Calculated properties

1. AuCu2Sn3 (space group R-3): HSE06 hybrid DFT theoretical band-gap energy 0.0 eV
2. quartz-type AlAsO4, for T = 300 K: r2SCAN meta-GGA phononic part of the thermal conductivity for heat flow along the crystallographic a axis 3.3 W/(m·K), b-axis lattice thermal conductivity 3.3 W/(m·K), κL along c 7.0 W/(m·K)
3. Tl4VBr7 (space group C2/m, monoclinic): r²SCAN+U+rVV10 E(VB) − E(VB−1) in the spin channel of the valence-band maximum 0.21 eV
4. Mg3PtAl3Sn2 (space group P-62m, hexagonal): r2SCAN meta-GGA free-carrier plasma frequency 4.40 eV, rms band velocity at the Fermi level 9.98 ×10⁵ m/s, product of resistivity and mean free path 26.5 ×10⁻¹⁶ Ω m², lowest plasma frequency ωp 3.32 eV, largest intraband plasma frequency 5.99 eV, best-axis ρλ 15.0 ×10⁻¹⁶ Ω m²
5. Sm(NH2SO3)3·H2O (space group P-1, triclinic), (100) surface, top layer half a plane of O, then O: r²SCAN+rVV10 specific surface energy 0.4 J m-2
6. BiInSe3 (space group Cmc2_1, orthorhombic): r²SCAN+rVV10 E above hull 24 meV/atom, atomization energy per atom 3.19 eV/atom, ρ_calc 6.64 g cm⁻³, formation energy E_f calculated with spin–orbit coupling (SOC) -0.479 eV/atom
7. Y2SiBr2 (space group P-3m1): r²SCAN+rVV10 ΔHf -1.6 eV/atom
8. Ti6RhPt5 (space group C2/m, monoclinic): r2SCAN meta-GGA (remark: metallic, and in good metals electrons carry most of the heat) ratio of bulk modulus to shear modulus 2.25, speed of sound (longitudinal) 5.19 km/s, speed of sound (transverse waves) 2.74 km/s, Debye velocity 3.06 km/s, θD 368 K, κ_min 0.96 W/(m·K)
9. Ca4LaO(BO3)3 (space group Cm, monoclinic): r2SCAN meta-GGA maximum thickness-shear electromechanical coupling coefficient k² 12.3 %, largest thin-film piezoelectric coefficient e31,f 0.84 C m⁻², energy harvesting figure of merit in the optimum orientation 5.8 GPa
10. Pb2As3O6Br (space group P2_1/m, monoclinic): r2SCAN meta-GGA 6s orbital population per Pb atom (occupied states) 1.9, Pb 6s-band center vs. VBM (occupied states) -5.63 eV, 6p orbital population per Pb atom (occupied states) 1.0, Pb 6p-band center vs. VBM (occupied states) -2.86 eV, 4s orbital population per As atom (occupied states) 1.4, As 4s-band center vs. VBM (occupied states) -7.07 eV
11. Ti3MoN4 (space group Pm-3m, cubic): r2SCAN meta-GGA ΔHf -1.5 eV/atom
12. FeB (space group Cmcm): r2SCAN meta-GGA rigidity modulus 179 GPa, Young modulus 436 GPa, Poisson's ratio σ 0.22, ρ_calc 6.87 g cm⁻³, B 255 GPa, universal elastic anisotropy index 0.11; vs measured: FeB (Pnma): Young's modulus = 343 GPa (298 K), Poisson's ratio = 0.15, bulk modulus = 248 GPa (powder, X-ray diffraction in a diamond anvil cell to 24 GPa); FeB (orthorhombic, Pnma): density = 6.7 g/cm³